First-principles data

Compound	Space group	System	Theory	Remark	Result	measured
CuPF7	Imma	-	r2SCAN meta-GGA	-	electron effective mass 15.00 electron masses	-
Cd2HgMgTe4	I-42m	-	r2SCAN+rVV10	-	lattice thermal conductivity along a at 300 K by the Boltzmann equation in r2SCAN 1.32 W/(m K); lattice thermal conductivity along b at 300 K by the Boltzmann equation in r2SCAN 1.32 W/(m K); lattice thermal conductivity along c at 300 K by the Boltzmann equation in r2SCAN 1.26 W/(m K); free path beyond which half of the heat is carried at 300 K by the Boltzmann equation in r2SCAN 54.3 nm; mean lattice thermal conductivity with one isotope of each element at 300 K by the Boltzmann equation in r2SCAN 1.30 W/(m K); share of the heat-carrying phonons' scattering that is by four-phonon collisions at 300 K by the Boltzmann equation in r2SCAN 31.6 %	-
SnCoGe	F-43m	Mössbauer signal from 119Sn nuclei	r2SCAN meta-GGA	-	isomer shift against CaSnO3 or SnO2 (Sn) 1.72 mm/s; quadrupole splitting (Sn) 0.00 mm/s	-
FrPbSb	C2/m	-	r2SCAN+rVV10	-	states at Fermi level with spin-orbit coupling 0.13 per eV per atom	-
BaSiH6	R-3m	-	HSE06 hybrid DFT	-	calculated least direct gap 4.10 eV; calculated band gap with spin-orbit coupling 3.03 eV	-
W5Ta2Ti	I4/mmm	-	r2SCAN meta-GGA	metallic, and in good metals electrons carry most of the heat	electronic thermal conductivity by Wiedemann Franz at 300 K 77 W/(m K); bulk over shear modulus 3.51; longitudinal sound speed 4.59 km/s; transverse sound speed 2.09 km/s; mean sound speed 2.35 km/s; Debye temperature 276 K; minimum lattice thermal conductivity 0.76 W/(m K)	-
CrInFeF6	C2	-	r2SCAN+U	-	electron mass (at 2° from c) 2.1 m_e; electron mass (along b) 2.6 m_e; electron mass (at 2° from the normal to the bc plane) 2.7 m_e	-
ZnSnP2(100)/Cu2WS4(001) stack	-	-	r2SCAN+rVV10	-	work of separation 0.198 J/m²; shortest distance across 3.34 Å; interface dipole 0.0780 eV	-
Hf3Rh2Sn3	P-62m	-	r2SCAN meta-GGA	-	states at Fermi level with spin-orbit coupling 0.47 per eV per atom	-
zinc-blende GaP	F-43m	-	r2SCAN meta-GGA	-	static dielectric constant 11.4	static permittivity 11.1 (zincblende, 300 K)
RbNpCl6	P-31c	-	r2SCAN+rVV10 shifted to the HSE06 gap	-	refractive index at 589 nm (across c) 1.87; refractive index at 589 nm (along c) 1.83	-
Al2InMg	P4mm	-	r2SCAN meta-GGA	-	states at the Fermi level per eV per atom of its element (In 5s) 0.10; states at the Fermi level per eV per atom of its element (In 5p) 0.34; states at the Fermi level per eV per atom of its element (Al 3p) 0.28	-
ZnBeS2	Pna21	holes	r2SCAN + SOC	-	highest power factor over relaxation time (with a coefficient of at least 100 microvolt per K, 300 K) 8.4 ×10¹⁰ W/(m K² s)	-
TiPdPtCu	I-4m2	-	r2SCAN meta-GGA	-	mean Bader charge (Ti) 1.60 e; mean Bader charge (Pd) -0.55 e; mean Bader charge (Pt) -1.08 e; mean Bader charge (Cu) 0.03 e	-
Sr2Zn3Al4Ge	P-4m2	-	r2SCAN meta-GGA	-	electrons per atom (filled shells, Ge 4p) 3.2; band centre from the Fermi level (filled shells, Ge 4p) -3.49 eV	-
Mg6SrGe2	P4/mmm	-	r2SCAN meta-GGA	-	unscreened plasma energy of free electrons 4.80 eV; least unscreened plasma energy over polarisations 4.57 eV; lowest plasmon 12.19 eV; plasmonic quality −ε1/ε2 at 633 nm 0.16; sunlight absorbed by an opaque piece 36 %; daylight through a 10 nm film 16 %	-
Al2Na7Sb5	P21/m	-	r2SCAN+rVV10 shifted to the HSE06 gap	-	refractive index at long wavelengths 3.10; electronic permittivity 9.60; refractive index at 589 nm 3.78; birefringence at long wavelengths 0.370; birefringence at 589 nm 0.387; onset of direct absorption at 1 per μm 1.41 eV	-
Al3Au7La2	P2/m	-	r2SCAN meta-GGA	-	shear modulus 40.1 GPa; Young's modulus 108 GPa; Poisson ratio 0.34; density 11.9 g/cm³; hydrostatic bulk modulus 113 GPa; universal anisotropy index 0.10	-
HfS2(0001) grown on HgCdTe2(100) [zincblende (110)]	-	-	r2SCAN+rVV10 with HSE06 band edges	-	valence offset (film less substrate) -1.52 eV; conduction offset (film less substrate) -0.11 eV	-
W3Si4	I4/mmm	-	PET-OMat-S (machine-learned potential)	-	elastic constant C44 191.1 GPa; Poisson's ratio (Hill average) 0.217; longitudinal speed of sound in a polycrystal 6.170 km/s; transverse speed of sound in a polycrystal 3.709 km/s; elastic Debye temperature 506.6 K	-
LaBa4O5	I4	-	r2SCAN meta-GGA	-	volume 20.3 Å³ per atom	-
RuCoS2	P-4m2	-	r2SCAN+rVV10	-	resistivity times mean free path along worst axis 168 ×10⁻¹⁶ Ω m²	-
PtCaP	P213	neutral phosphorus vacancy, 24-atom simulation cell	HSE06 hybrid DFT	doubtful: the average over energy may be far from the value at the Fermi level itself, and can even change the other way	density of states within about 0.4 eV of the Fermi level 0.362 states/eV per atom	-
Cd2Eu2KSb3	Pnma	-	r2SCAN+rVV10	-	formation energy -0.84 eV per atom	-
α-lithia	-	+1.5% uniaxial deformation along [111]	PET-OMat-S (machine-learned potential)	-	volume 8.3 Å³ per atom	unstrained Li2O (Fm-3m): volume 8.22 Å³/atom (diffraction)
Y4In3Al	P4/mmm	-	r2SCAN meta-GGA	-	reflectance (450 nm) 62 %; reflectance (550 nm) 60 %; reflectance (633 nm) 61 %; reflectance (650 nm) 61 %	-
In2Mg6La	P4/mmm	-	r2SCAN meta-GGA	-	interband ε2 (3 eV) 7.3; interband ε2 (5 eV) 2.8	-
In4Ag6Sr	P-6	-	r2SCAN meta-GGA	-	shear modulus 16.4 GPa; Young's modulus 45.4 GPa; Poisson ratio 0.39; density 8.13 g/cm³; hydrostatic bulk modulus 66.9 GPa; universal anisotropy index 1.6	-
SnPd5P	P4/mmm	(001) surface plane, 2 Pd termination above P and, on the other side, PdSn termination above 2 Pd	r2SCAN meta-GGA	-	mean surface energy 1.29 J/m²; mean tensile surface stress averaged over directions 2.1 N/m	-
Al3Pd2RhHf3	P-62m	-	r2SCAN meta-GGA	-	reflectance (450 nm) 53 %; reflectance (550 nm) 56 %; reflectance (633 nm) 58 %; reflectance (650 nm) 57 %	-
SO2 (sulfur(IV) oxide)	C2/c	-	optPBE-vdW	without LO-TO splitting	highest zone-center phonon 852 cm⁻¹	SO2 (Aea2): highest zone-centre phonon 1322 cm⁻¹ (infrared absorption)
In2Cs3I7	I4/mmm	-	r2SCAN+rVV10	-	colour CIELAB (L*) 41; colour CIELAB (a*) -4; colour CIELAB (b*) -2; colour CIELAB (C*) 5	-